First-principles data

1. zinc-blende BP, (111) plane strained biaxially by -4.5%: PBEsol V/N 10.7 A^3/atom [measured: unstrained BP (F-43m): volume = 11.77 Å³/atom (diffraction)]
2. orthorhombic MnSnN₂ [Pna2₁]: r2SCAN+rVV10 heat of formation -0.23 eV per atom